Experimental results

compound, source, cell volume V
"U3Co7B2 (P63/mmc, Z = 2, diffraction)", measured, "299.6 Å³, or 12.48 Å³ per atom"
"SnH6C2S (P43212, 120 atoms per cell, diffraction)", measured, "1591 Å³, or 13.26 Å³ per atom"
"NiSb2O4 (PbPb2O4 type, P42/mbc, 28 atoms per cell)", measured, "414.7 Å³, or 14.81 Å³ per atom"
"LaPtSn (P-62m, Z = 3, Guinier X-ray powder diffraction)", measured, "210.8 Å³, or 23.42 Å³ per atom"